Calculated properties

When Ca3 Ga4 Mg7 (C2/m) is calculated with DFT-r2SCAN, the Bader volume averaged over Ca sites is 16.0 Å³, the Bader volume averaged over Mg sites is 11.6 Å³ and the Bader volume averaged over Ga sites is 49.2 Å³.

We ran r²SCAN+SOC on thallium selenite (C2/m) and found that its spin-splitting energy ΔE (VB) is 0.00 meV, its coefficient α of the SOC-induced valence-band spin splitting is 0.00 eV Å, its conduction-band spin splitting Δc is 0.00 meV and its SOC-induced spin-splitting parameter α (conduction band) is 0.00 eV Å.

When Al1 Ni9 Sn2 (P4/mmm) is calculated with PET-OMat-S (machine-learned potential), the average volume per atom is 12 A^3/atom.

We ran r²SCAN+rVV10 on Ag1 B1 Hg2 Se4 (I-4) and found that its me* (DOS) is 0.034 m_0, its effective density of states in the conduction band at 300 K is 1.5e+17 cm^-3, its energy of the next conduction band above the lowest one is 2.04 eV, its hole effective mass is 0.62 m_0, its hole density-of-states effective mass is 1.1 m_0 and its valence band effective density of states Nv at 300 K is 2.8e+19 cm^-3.

We ran DFT-r2SCAN on LaPdGa3 (I4mm) and found that its Pd NQCC (absolute value) is 15.7 MHz and its highest pure quadrupole resonance frequency of palladium is 4.70 MHz.

We ran r²SCAN+U on As1 C1 Mn1 Na1 O7 (P21) and found that its computed Eg (direct) is 2.41 eV.

We ran r²SCAN+rVV10 on C6H14CuN4O12 (P-1) and found that its magnetic moment is 0.0 μB per atom.

When Br1 Cd1 Hg1 S1 (Cmmm) is calculated with DFT-PBEsol, the formation enthalpy is -0.3 eV atom⁻¹.

We ran r²SCAN+rVV10 on O3 Se2 Te2 (P21) and found that its density is 5.14 g/cm^3, its energy above the lowest-energy combination of other phases is 33 meV per atom and its cohesive energy is 3.40 eV atom⁻¹.

We ran PET-OMAD-S (machine-learned potential) on Hg1 Pb3 Se1 Te3 (Amm2) and found that its lowest optical phonon frequency at Γ (imaginary shown as negative) is 18.67 cm⁻¹.

When ErCoIn5 (P4/mmm) is calculated with DFT-r2SCAN, the Bader volume averaged over Er sites is 17.2 Å³, the Bader volume averaged over Co sites is 15.6 Å³ and the Bader volume averaged over In sites is 23.8 Å³.

Experiment gives AgAlTe2 (I-42d) a band gap of 2.27 eV (chalcopyrite, direct). When chalcopyrite silver aluminum telluride is calculated with HSEsol, the computed Eg is 2.1 eV.

When SnGe (F-43m) is calculated with DFT-r2SCAN, the formation enthalpy is 0.0 eV atom⁻¹.

When Se1 Te2 (P63mc) is calculated with r²SCAN+D3(BJ), the lowest optical phonon frequency at Γ (imaginary shown as negative) is 20.07 cm⁻¹.

When Ga4 La3 Sc2 (C2/m) is calculated with DFT-r2SCAN, the unscreened Drude plasma frequency ħω_p is 2.06 eV, the minimum unscreened ħω_p over polarizations is 1.70 eV, the energy of the lowest plasmon mode is 12.67 eV, the plasmonic quality factor −ε1/ε2 at 633 nm is 0.00, the solar absorptance at zero transmittance is 45 % and the daylight transmission at 10 nm thickness is 26 %.

We ran DFT-r2SCAN on Cu2 In4 Y3 (C2/m) and found that its average volume per atom is 23 A^3/atom.

When Ag2 Cd1 Se2 Si1 Te2 (Fmm2) is calculated with HSE06+SOC, the intrinsic a-axis thermopower at 600 K is -123 uV/K, the intrinsic a-axis thermopower at 900 K is -60 uV/K, the undoped b-axis Seebeck coefficient at 600 K is -682 uV/K, the undoped b-axis Seebeck coefficient at 900 K is -485 uV/K, the Seebeck coefficient along c at zero doping and T = 600 K is -730 uV/K and the Seebeck coefficient along c at zero doping and T = 900 K is -504 uV/K.

When hole carriers in rhombohedral samarium oxyfluoride is calculated with r²SCAN+SOC, the thermopower S with 1e+18 carriers/cm³ at 300 K is 715 uV/K, the thermopower S with 1e+19 carriers/cm³ at 300 K is 517 uV/K, the thermopower S with 1e+20 carriers/cm³ at 300 K is 319 uV/K and the thermopower S with 1e+21 carriers/cm³ at 300 K is 124 uV/K.

We ran DFT-r2SCAN on Ce1 N2 Pr1 (R-3m) and found that its reflectivity at 450 nm is 25 %, its reflectivity at 550 nm is 23 %, its reflectivity at 633 nm is 39 % and its reflectivity at 650 nm is 39 %.

When Sn substituting for Pb (site 1 of 8) in Pb8S3Se3Te2 (Pm) (1 in 16) is calculated with HISS+SOC, the computed largest spacing between adjacent energy levels near the Fermi level is 0.581 eV and the computed gap between the highest occupied and lowest unoccupied levels is 0.581 eV.

We ran MACE-MPA-0 (machine-learned potential) on Hf2 N4 Ru1 Ti1 (P2/m) and found that its formation enthalpy is -1.2 eV atom⁻¹.

As measured, Hf1 Na2 O7 Si2 (P-1) has a volume of 12.39 Å³/atom (293 K, diffraction). When Hf1 Na2 O7 Si2 (P-1) is calculated with DFT-r2SCAN, the average volume per atom is 12 A^3/atom.

We ran r²SCAN+SOC on zinc gallium telluride (P-42m) (remark: The undoped crystal's own electrons and holes change the coefficient by 10 μV/K or more up to 10¹⁸ per cm³ at 900 K, and the second set's often at heavier doping and lower temperature too. Those values hang on the gap, and on giving electrons and holes the same relaxation time. r2SCAN usually makes a gap too narrow. HSE06 gives these bands a gap of 1.08 eV) and found that its carrier concentration n = p in the undoped material at 600 K is 2e+16 cm^-3 and its carrier concentration n = p in the undoped material at 900 K is 5.3e+17 cm^-3.

We ran rMS-RPBEl on Pt1 Si4 Ti1 Zr2 (Pm) (with the lattice vectors of Zr2TiNiSi4) (remark: doubtful: the average over energy may be far from the value at the Fermi level itself, and can even change the other way) and found that its electronic DOS in a window of about ±0.2 eV centered on the Fermi energy is 0.407 states/eV per atom.